Ti$_{3}$TaC$_{4}$ (#221) was studied in r2SCAN, where its volume equals 10.4 Å³ per atom.
Within MACE-MPA-0+D3(BJ) (machine-learned potential), InSiTe3 (P-31m) (-0.8% uniaxial strain along [1-100]) is found to have a volume of 30.7 Å³ per atom.
When LaNiGa (P21/c) is measured, the volume is 20.64 Å³/atom (diffraction). Within r2SCAN, LaNiGa (Pnma) is found to have a volume of 19.6 Å³ per atom.
MgMnAs$_{2}$O$_{7}$ (#14) was studied in r2SCAN+U, where its volume equals 12.2 Å³ per atom.